First-principles data

With DFT-PBEsol, we obtain for Hf2PdN (Cmcm) (ε_[100] = +3%, uniaxial) a mean atomic volume of 15 A^3/atom.

With DFT-r2SCAN, we obtain for Co84B8Ta4Zr4 metallic glass (remark: a learned potential made the glass; this method failed its lab check) a κph at 300 K of 0.84 W m-1 K-1.

Calculations on Ca3Ga2Si3O12 (Ia-3d) with r2SCAN+rVV10 yield a mass density of 4.17 g cm⁻³, a formation energy ΔEcp relative to the most competing phases of -34 meV per atom and an E_coh of 6.13 eV per atom.

Calculations on AgVP2Se6 (P1) with DFT-HSE06 yield a computed min. direct gap of 1.57 eV.

With r2SCAN+U, we obtain for LiCeO2 (P21/c) a root-mean-square displacement of oxygen atoms along a at 298 K of 0.084 angstrom, a square root of the b-axis mean-square displacement of O at 298 K of 0.084 angstrom and a r.m.s. amplitude of thermal vibration of O along the c-axis at T = 298 K of 0.088 angstrom.

With vdW-DF3-opt2, we obtain for VNb3 (P4/mmm) a mean atomic volume of 17 A^3/atom.

With DFT-HSE06, we obtain for 1T-hafnium disulfide a computed bandgap energy of 1.9 eV. In experiments on HfS2 (P-3m1), the band gap is 1.7 eV.

Calculations on CaZnIn4 (Cmcm) with MACE-MPA-0 (machine-learned potential) yield a mean atomic volume of 25 A^3/atom.

With DFT-PBEsol, we obtain for CaIn2Ge2 (P-3m1) a stiffness matrix element C33 of 70.42 GPa, a stiffness matrix element C44 of 26.06 GPa, a direction-averaged Drude plasma frequency of 2.510 eV, an intraband plasma frequency ωp (E ∥ ab) of 2.788 eV, a bare c-axis plasma frequency ωp,c of 1.832 eV and a ρ × λ (directional average) of 52.14 10⁻¹⁶ Ω m².

Calculations on an aluminum(110) (Fm-3m)/silver thioarsenite (11-20) (R3c) stack with r2SCAN+rVV10 with HSE06 band edges (remark: this method failed a lab check: a barrier's change between two metals on one substrate) yield a φBn of 0.926 eV and a φBp of 0.850 eV.

With DFT-r2SCAN, we obtain for Zr4C2BiAs (P-6m2) a principal EFG component Vzz at the As site of -3.53 ×10²¹ V/m², an arsenic electric field gradient (EFG) asymmetry parameter of 0.00, an unsigned quadrupole coupling constant (QCC) of As of 26.5 MHz and a highest ν_NQR(As) of 13.3 MHz.

Calculations on FePd4Au3 (P4/mmm) with DFT-r2SCAN yield a G of 45.3 GPa, an E of 125 GPa, a Poisson's ratio of 0.38, a mass density of 14.3 g cm⁻³, a B of 171 GPa and a universal elastic anisotropy index of 1.6.